We ran r²SCAN+U on SnGeVO6 (No. 102) and found that its heat of formation is -2.1 eV/atom.
When Nb2NiRuSn2 (No. 122) is calculated with DFT (r2SCAN), the Nb phonon band center is 182 cm-1, the Ni phonon band center is 212 cm-1, the Ru phonon band center is 198 cm-1 and the Sn phonon band center is 154 cm-1.
When Cu3In (No. 59) is calculated with DFT (r2SCAN), the imaginary part of the interband dielectric function at 0.5 eV is 55, the imaginary part of the interband dielectric function at 0.75 eV is 28, the imaginary part of the interband dielectric function at 1 eV is 12, the imaginary part of the interband dielectric function at 1.25 eV is 6.2, the imaginary part of the interband dielectric function at 1.5 eV is 4.0 and the imaginary part of the interband dielectric function at 2 eV is 2.4.
When FeH2P3O10 (No. 14) is calculated with r²SCAN+U shifted to the HSE06 gap, the n(0) is 1.62, the high-frequency relative permittivity is 2.63, the refractive index n (λ = 589 nm) is 1.65, the long-wavelength Δn is 0.038, the Δn at 589 nm is 0.043 and the V-number is 37.
When Mg2ZrIn4 (No. 139) is calculated with DFT (r2SCAN), the ratio of the second-largest to the largest principal plasma energy is 0.99, the α_sol (flat surface) is 39 %, the light transmittance τ_v of a layer of thickness 10 nm under daylight illumination is 16 %, the LSPR quality factor −ε′/ε″ (λ = 633 nm) is 0.11, the 633 nm reflectivity is 64 % and the absolute reflectance anisotropy between polarizations at 633 nm is 3 points.
When Dy2Pt9Ge3 (C2/c) is calculated with DFT (r2SCAN) (remark: 4f levels left out), the calculated fundamental gap including spin–orbit effects is 0.00 eV.
We ran AMSET without the carriers' screening of phonons (r²SCAN's bands fitted to HSE06's, with spin-orbit coupling) on ordered Mg0.5Hg0.5Te (No. 160) and found that its μ_h (AMSET, 600 K) is 24 cm²/Vs, its AMSET power factor S²σ at optimal hole doping at 600 K is 8.4 μW/(cm K²), its S (AMSET, p = 10¹⁹ cm⁻³, T = 600 K) is 328 μV/K, its peak p-type ZT at 600 K with an assumed lattice thermal conductivity is 0.33, its hole drift mobility along the second-best axis at T = 600 K from AMSET is 32 cm²/Vs and its Fröhlich scattering rate for holes in the pristine material at 600 K is 153.7 per ps.
When ErAgS2 (No. 109) is calculated with r²SCAN shifted to the HSE06 gap (remark: 4f levels left out), the calculated onset–gap separation (E_onset − E_gap) is 1.36 eV, the E_onset (direct absorption, α = 10/μm) is 3.65 eV, the 589 nm absorption coefficient due to k-conserving transitions is 0.00 per μm and the theoretical maximum power conversion efficiency of a 0.5 μm thick solar cell from direct absorption is 1.3 %.
We ran r²SCAN+rVV10 on ordered InSe0.75S0.25 (No. 186) (at T = 600 K) and found that its lattice thermal conductivity along the a axis within a single 100 nm grain is 3.3 W m-1 K-1, its grain-interior phonon thermal conductivity parallel to b at 100 nm grain size is 3.3 W m-1 K-1 and its lattice thermal conductivity along the c axis within a single 100 nm grain is 0.27 W m-1 K-1.
We ran r²SCAN+rVV10 on amorphous Si79B21 oxynitride with 24% N (remark: a learned potential made the glass; the cells have voids) and found that its longitudinal sound velocity is 6.51 km s⁻¹ and its transverse elastic wave velocity is 3.76 km s⁻¹.
We ran r²SCAN+rVV10 on the PtSbAs (010) surface (No. 29) and found that its surface ionization energy is 5.2 eV.
We ran hybrid DFT (HSE06) on AsP5 (No. 8) and found that its calculated band gap is 0.8 eV.
When LaGa2H2 (No. 164) is calculated with DFT (r2SCAN), the heat of formation is -0.6 eV/atom.
We ran r²SCAN with HSE06 band edges on a molybdenum-on-antimony substitution (Mo_Sb) in BaSb2O6 (No. 162) and found that its emission FWHM at room temperature for hole capture in charge state 0 is 0.63 eV.
We ran DFT (r2SCAN) on BaRh4Sn6 (I-42m) and found that its bulk modulus B_0 is 106 GPa.
We ran r²SCAN+rVV10 on Cs3RhCl6 (C2/m) and found that its stiffness coefficient c46 is -3.4 GPa.
We ran r²SCAN+rVV10 on Tl2ZrI4Br2 (C2/m) and found that its electron effective mass m_e* along the b direction is 0.70 mₑ, its conduction-band effective mass at 19° from the c axis is 1.2 mₑ and its effective mass of conduction electrons along a direction inclined 19° to the reciprocal lattice vector a* is 6.5 mₑ.
When LaMgSnBi (No. 47) is calculated with r²SCAN+rVV10, the stiffness coefficient c11 is 100 GPa, the stiffness coefficient c12 is 43.2 GPa, the stiffness coefficient c13 is 39.3 GPa, the stiffness coefficient c22 is 72.6 GPa, the stiffness coefficient c23 is 40.9 GPa and the stiffness coefficient c33 is 74.7 GPa.
We ran B3PW91 on AgAlS2 (No. 156) and found that its calculated min. direct gap is 3.217 eV. As measured, AgAlS2 (I-42d) has a band gap of 3.13 eV (single crystal, room-temperature gap).
When LaYGaSn (Amm2) is calculated with MACE-MPA-0 (machine-learned potential), the wavenumber of the lowest-lying optical phonon at the Brillouin zone centre (negative if imaginary) is 62.06 cm-1.
We ran DFT (PBEsol) on CsRbNbVN4 (No. 216) (remark: doubtful: the cell and its end members may not have kept one structure) and found that its mixing energy relative to CsRbV2N4 and CsRbNb2N4 in the F-43m structure is 6.414 meV/atom.
We ran hybrid DFT (HSE06) on CaMg2TcN4 (Pmn21) and found that its calculated band gap is 1.3 eV.
When K3InV2Cl9 (No. 164) is calculated with r²SCAN+U+rVV10, the heat of formation is -1.7 eV/atom.
We ran HSE06+D3 on cristobalite-like BPO4 and found that its cell length a is 4.321 Å and its unit cell dimension c is 6.640 Å. Experiment gives it a = 4.33 Å (powder, X-ray diffraction).
When the PtPd2Cu (001) surface (No. 63) (3.8-Å-thick slab) is calculated with DFT (PBEsol), the surface energy is 2.0 J/m2.
We ran DFT (r2SCAN) on BaMgAg2 (Pmmn) and found that its bulk modulus B_0 is 32 GPa.
When Ti5Cu4Al (No. 123) (constrained to the Ti5Ru4Al lattice) is calculated with DFT (PBEsol), the magnetization M is 0.3 μB/atom.
We ran DFT (r2SCAN) on HfMn8Al3 (No. 156) and found that its magnetization M is 0.0 μB/atom.
When B-terminated aluminium diboride-type TaB2(0001) covered by Mo(110) is calculated with r²SCAN+rVV10 (remark: this method failed its lab check), the interfacial work of separation is 4.81 J/m2, the W_adh (upper limit 2 × metal surface energy) is 4.81 J/m2 and the contact angle is 65 degrees.
When Be2SnSiAs4 (I-4) is calculated with r²SCAN + spin-orbit coupling (remark: The undoped crystal's own electrons and holes change the coefficient by 10 μV/K or more up to 10¹⁸ per cm³ at 900 K, and the second set's often at heavier doping and lower temperature too. Those values hang on the gap, and on giving electrons and holes the same relaxation time. r2SCAN usually makes a gap too narrow. HSE06 gives these bands a gap of 1.20 eV), the intrinsic Seebeck coefficient at 600 K is 19 μV/K and the intrinsic Seebeck coefficient at 900 K is 43 μV/K.
We ran DFT (r2SCAN) on UCoP2 (No. 129) and found that its average volume per atom is 16 Å³ per atom.
We ran hybrid DFT (HSE06) on Tl3Bi2NpSe6 (No. 12) and found that its calculated band gap is 1.1 eV.